When FeInF6 in P-31c is calculated with HSE06, the electronic permittivity is 2.38, the refractive index is 1.54, the birefringence is 0.032, the reflectance below the gap is 0.046 and the electronic polarisability is 7.89 Å³ per formula unit.
When a-Si0.95Mg0.05O1.95 is calculated with r2SCAN+rVV10 (remark: a learned potential made the glass), the Cahill-Pohl minimum thermal conductivity at 300 K is 1.1 W/(m K), the Cahill-Pohl minimum thermal conductivity at high temperature is 1.2 W/(m K), the longitudinal speed of sound is 6.05 km/s and the transverse speed of sound is 3.65 km/s.
We ran r2SCAN+U on LiMn(HPO4)2 in P21212 and found that its quadrupole coupling size (Mn) is 24.2 MHz, its highest NQR line (Mn) is 7.02 MHz, its field gradient Vzz (H) is 2.39 ×10²¹ V/m², its field gradient's asymmetry (H) is 0.18, its quadrupole coupling size (H) is 0.165 MHz and its highest NQR line (H) is 0.131 MHz.
We ran r2SCAN+rVV10 on a-SnO2-Al2O3-Ga2O3 (15.7 mol% Al2O3 and 10.1 mol% Ga2O3, balance SnO2) (remark: a learned potential made the glass) and found that its density is 5.814 g/cm³, its Young's modulus is 135.672 GPa, its mean coordination of the cations is 5.402, its mean bond length is 1.989 Å and its formation energy is -2.102 eV/atom.
When InGa6As5Sb2 in Imm2 (+2% (001) biaxial strain) is calculated with r2SCAN, the energy relative to the unstrained cell is 6.308 meV/atom and the mean in-plane stress, positive in tension is 1.946 GPa.
When a Ni_i center in α-diarsenic triselenide is calculated with DD-RSH-CAM (remark: further charges may be stable), the transition level above valence band (+2/+1) is 1.62 eV and the transition level below conduction band (+2/+1) is 0.62 eV.
When Ba2CaPbS4 in P2/m is calculated with r2SCAN (remark: doubtful), the mean electron effective mass is 0.50 electron masses.
When TaPt9Al2 in P4/mmm is calculated with r2SCAN, the unscreened plasma energy of free electrons is 2.92 eV, the sunlight absorbed by an opaque piece is 42 %, the daylight through a 10 nm film is 10 %, the width of hyperbolic range is 0.00 eV and the mean interband ε2 from 800 to 2500 nm is 27.
When pyrite-type MgSe2 in Pa-3 (temperature: 300, mass of: Mg, mass: 65.4) is calculated with Boltzmann equation in r2SCAN, with Mg's mass set to 65.4, the share of the lattice thermal conductivity that is tunnelling between modes at 300 K by the Boltzmann equation in r2SCAN, with one element's mass changed is 4.76 %, the share of the heat-carrying phonons' scattering that is by four-phonon collisions at 300 K by the Boltzmann equation in r2SCAN, with one element's mass changed is 8.2 %, the free path beyond which half of the heat is carried at 300 K by the Boltzmann equation in r2SCAN, with one element's mass changed is 29.9 nm, the lattice thermal conductivity along a at 300 K by the Boltzmann equation in r2SCAN, with one element's mass changed is 4.52 W/(m K), the lattice thermal conductivity along b at 300 K by the Boltzmann equation in r2SCAN, with one element's mass changed is 4.52 W/(m K) and the lattice thermal conductivity along c at 300 K by the Boltzmann equation in r2SCAN, with one element's mass changed is 4.52 W/(m K).
When Sc3Co2Si7 in Cmmm is calculated with r2SCAN, the plasma frequency is 4.00 eV, the rms Fermi velocity is 4.28 ×10⁵ m/s, the resistivity times mean free path is 14.1 ×10⁻¹⁶ Ω m², the lowest plasma frequency is 2.71 eV, the highest plasma frequency is 4.54 eV and the resistivity times mean free path along best axis is 11.0 ×10⁻¹⁶ Ω m².
We ran r2SCAN on ScPuO5 in C2/c and found that its hole mass (normal to the bc plane) is 1.0 m_e, its hole mass (along b) is 9.8 m_e and its hole mass (along c) is 13 m_e.
We ran r2SCAN on YAl3Ge3 in R-3 and found that its shear modulus is 44 GPa and its Young's modulus is 108 GPa.
When the Mössbauer hyperfine parameters of 99Ru in CdRuO4 in P2/c is calculated with r2SCAN, the isomer shift against Ru metal (Ru) is 0.28 mm/s, the quadrupole coupling (Ru) is -0.78 mm/s, the field gradient Vzz (Ru) is -10.1 ×10²¹ V/m² and the field gradient's asymmetry (Ru) is 0.26.
When BiSb3S6 in Cm (pressure: 1 GPa) is calculated with HSE06+D3(BJ), the calculated band gap is 0.93 eV.
We ran r2SCAN on La2ThS5 in Pnma (at 600 K) and found that its frequency below which heat is carried (50%) is 39 cm-1 and its frequency below which heat is carried (90%) is 102 cm-1.
When Pn-3m SiC2N4(111) on P63/mmc MoS2(0001) is calculated with r2SCAN+rVV10, the shortest distance across is 2.33 Å.
We ran r2SCAN with hybrid band edges on an amorphous Hf0.8In0.2O1.9/GaN gate stack (remark: a learned potential made the glass; this method failed a lab check: barrier for electrons) and found that its electron barrier is 0.643 eV.
As measured, V2O3(OH)2 (C2/m) has an optical gap of 1.2 eV (nanostructure, absorption onset from reflectance). When V2O3(OH)2 in C2/m is calculated with HSE06, the calculated band gap is 2.22 eV.
When hole carriers in Ba2TiSe3S in Immm is calculated with r2SCAN + SOC (remark: The undoped crystal's own electrons and holes change the coefficient by 10 μV/K or more up to 10²⁰ per cm³ at 300 K, up to 10²⁰ at 600 K and up to 10²¹ at 900 K, and the second set's often at heavier doping and lower temperature too. Those values, of which some even have their sign reversed, hang on the gap, and on giving electrons and holes the same relaxation time. r2SCAN usually makes a gap too narrow. HSE06 gives these bands a gap of 0.36 eV), the Seebeck coefficient at 600 K (doping 1e+18 per cm³) is -26 μV/K, the Seebeck coefficient at 600 K (doping 1e+19 per cm³) is -17 μV/K, the Seebeck coefficient at 600 K (doping 1e+20 per cm³) is 81 μV/K and the Seebeck coefficient at 600 K (doping 1e+21 per cm³) is 108 μV/K.
When La2NiRuO6 in R-3 is calculated with r2SCAN+U shifted to the HSE06 gap, the refractive index at long wavelengths is 2.42, the electronic permittivity is 5.86, the refractive index at 589 nm is 3.88, the birefringence at long wavelengths is 0.004, the birefringence at 589 nm is 0.559 and the onset of direct absorption at 1 per μm is 2.07 eV.
When Sc2Au3 in I4/mmm is calculated with r2SCAN, the mean Bader basin volume (Sc) is 10.6 Å³ and the mean Bader basin volume (Au) is 24.2 Å³.
We ran r2SCAN+rVV10 on AgB2AsO6 in C2/c and found that its shear modulus is 24.4 GPa, its Young's modulus is 62.0 GPa, its Poisson ratio is 0.27, its density is 4.28 g/cm³, its hydrostatic bulk modulus is 39.5 GPa and its universal anisotropy index is 1.8.
When C28H30MnN6O8S2 in P-1 is calculated with r2SCAN+rVV10, the electron density of states mass is 7.1 m_e, the effective density of conduction states at 300 K is 4.8e+20 per cm³, the distance to the next conduction band of its spin is 1.23 eV, the distance to the conduction bottom of the other spin is 0.00 eV, the hole density of states mass is 11 m_e and the effective density of valence states at 300 K is 9.7e+20 per cm³.
We ran r2SCAN+rVV10 on CaSnTi2O6 in P4mm and found that its formation energy is -2.97 eV per atom.